As's electron affinity is 78 kJ/mol. For S, the electron affinity is 200 kJ/mol. The electron affinity of the Pt atom is 205 kJ/mol. The element Nb has an electron affinity of 89 kJ/mol.